Calculated properties

Task: estimate the DFT (LDA) result for Ca3SiO (space group Imma).
Answer: cell volume per atom 19 Å³/atom
Measurements on Ca3SiO (Pnma) find a volume of 20.98 Å³/atom (diffraction).

Q: What does r2SCAN+rVV10 give for the α2-Ti3Al(0001)/tetragonal BaCu2O2(100) interface?
A: The shortest film–substrate distance is 1.90 Å and the potential step due to the interface dipole is 2.25 eV.

Task: estimate the r2SCAN+rVV10 shifted to the HSE06 gap result for C12H12N2O6 (space group P-1).
Answer: direct optical absorption onset E_onset at 1 μm⁻¹ 4.31 eV, computed absorption onset energy minus bandgap 0.49 eV, direct optical absorption onset E_onset at 10 μm⁻¹ 4.42 eV, direct absorption coefficient at 589 nm 0.00 per μm and theoretical maximum power conversion efficiency of a 0.5 μm thick solar cell from direct absorption 0.0 %

Q: What does DFT-PBEsol give for CaIr2Ge2 (space group I4/mmm)?
A: The density of states within about 0.2 eV of the Fermi energy is 0.282 states/eV per atom.

Q: What does r2SCAN+rVV10 give for Se-As-Sb glass (33 at.% As and 26 at.% Sb, balance Se) (remark: a learned potential made the glass)?
A: The constant-volume specific heat (harmonic approximation, 100 K) is 0.206 kJ/(kg K), the constant-volume specific heat (harmonic approximation, 150 K) is 0.241 kJ/(kg K), the constant-volume specific heat (harmonic approximation, 200 K) is 0.257 kJ/(kg K), the constant-volume specific heat (harmonic approximation, 250 K) is 0.265 kJ/(kg K), the constant-volume specific heat (harmonic approximation, 300 K) is 0.270 kJ/(kg K) and the constant-volume specific heat (harmonic approximation, 400 K) is 0.274 kJ/(kg K).

Q: What does DFT (r2SCAN) give for Na4TeO5 (space group P-1)?
A: The elastic stiffness constant C44 is 43.7 GPa, the elastic stiffness constant C55 is 43.2 GPa, the elastic stiffness constant C66 is 35.1 GPa, the elastic stiffness constant C14 is 0.9 GPa, the elastic stiffness constant C15 is -3.2 GPa and the elastic stiffness constant C16 is -1.6 GPa.

Q: What does DFT (r2SCAN) give for the Mg-Au-Ga compound Mg2Au5Ga (space group I4/mmm)?
A: The CIE L* is 90, the CIELAB red-green coordinate a* is 2, the yellowness (b*) is 6 and the C* is 6.

Q: What does SevenNet-l3i5+D3(BJ) (machine-learned potential) give for Rh4SbAs3Se4 (space group R3)?
A: The cell volume per atom is 18 Å³/atom.

Task: estimate the hybrid DFT (HSE06) result for a titanium atom occupying a silicon lattice site next to a gallium atom occupying a silicon lattice site (Ti_Si–Ga_Si) in 4H-SiC.
Answer: transition level ε(0/−) measured from the VBM 0.18 eV and transition level ε(0/−) measured down from the CBM 2.96 eV

Q: What does r2SCAN+rVV10 give for Pa-3 MgSe2(100) on I-42d ZnGeP2(110)?
A: The W_sep is 0.63 J/m^2, the shortest film–substrate distance is 2.24 Å and the potential step due to the interface dipole is -0.23 eV.

Task: estimate the DFT (r2SCAN) result for La3RuSi3 (space group C2/m).
Answer: cell volume per atom 24 Å³/atom

Task: estimate the DFT (r2SCAN) result for the V-Mn-Rh compound VMnRh6 (space group P4/mmm).
Answer: maximum spin moment within an atomic sphere 3.78 μ_B

Q: What does r2SCAN shifted to the HSE06 gap give for Ca3Ag2Si4O14 (space group C2/c)?
A: The computed absorption onset energy minus bandgap is 0.20 eV, the direct optical absorption onset E_onset at 10 μm⁻¹ is 3.47 eV, the direct absorption coefficient at 589 nm is 0.00 per μm and the theoretical maximum power conversion efficiency of a 0.5 μm thick solar cell from direct absorption is 8.8 %.

Task: estimate the DFT (r2SCAN) result for palladium gold telluride (Pd6AuTe) (space group Fm-3m).
Answer: shear elastic modulus 32.9 GPa, Young's modulus 92.5 GPa, Poisson's ratio 0.40, crystal density 12.5 g/cm³, bulk modulus 162 GPa and elastic anisotropy (universal index) 2.2

Q: What does DFT (r2SCAN) give for the Ga 2p XPS peak of ordered In0.125Ga0.875N (space group Cm) (reference: gallium, in space group 64)?
A: The electron binding energy with the valence band edge E_v taken as zero is 1115.68 eV, the ΔBE is -0.72 eV, the initial-state component of the XPS chemical shift is -2.16 eV and the screening correction to the initial-state core-level shift is 1.44 eV.

Task: estimate the r2SCAN+rVV10 result for the orthorhombic Si2CN4(100)/orthorhombic GeSe(100) interface.
Answer: W_sep 0.66 J/m^2, shortest film–substrate distance 1.95 Å and potential step due to the interface dipole 0.96 eV

Q: What does DFT (r2SCAN) give for the La-Mn-Ga compound La2MnGa10 (space group I4/mmm)?
A: The J_s is 0.13 T and the spin polarization of the density of states at the Fermi level is -36 %.

Task: estimate the r2SCAN+rVV10 result for the cubic MgAu(110)/cubic ZrRh3(110) interface, coincidence cell 3.
Answer: W_sep 3.21 J/m^2, shortest film–substrate distance 2.58 Å and Φ(MgAu) − Φ(ZrRh3) -0.488 eV

Q: What does DFT (r2SCAN) give for the Ti-Cu-Zn compound Ti4Cu3Zn2 (space group C2/m)?
A: The bulk modulus K is 125 GPa.

Task: estimate the DFT (r2SCAN) result for Sr2Ru2Ge2N (space group C2/m) (remark: metallic, and in good metals electrons carry most of the heat).
Answer: bulk-to-shear modulus ratio 1.78, P-wave velocity V_P 4.46 km s⁻¹, transverse elastic wave velocity v_t 2.53 km s⁻¹, mean sound velocity v_m 2.81 km s⁻¹, Debye temperature (Θ_D) 308 K and lower limit of lattice thermal conductivity 0.72 W/m-K

Task: estimate the r2SCAN+rVV10 with HSE06 band edges result for a bcc Cr(100)/cubic C(111) Schottky contact, coincidence cell 2 (remark: this method failed a lab check: a barrier's change between two metals on one substrate).
Answer: n-SBH 3.88 eV and p-SBH 1.43 eV

Q: What does HSE06 with spin–orbit coupling give for holes in Ba3Sr3As4P2 (space group P-62m)?
A: The maximum power factor divided by relaxation time at 300 K with a Seebeck coefficient magnitude of at least 100 μV/K is 3.5 ×10¹⁰ W/(m K² s).

Task: estimate the r2SCAN+rVV10 result for Fm-3m LaMg3(100) on P4/nmm SrHCl(001).
Answer: shortest film–substrate distance 2.93 Å and potential step due to the interface dipole 0.415 eV

Q: What does hybrid DFT (HSE06) give for MgHfF6 (space group Fm-3m)?
A: The computed VBM–CBM gap is 9.8 eV.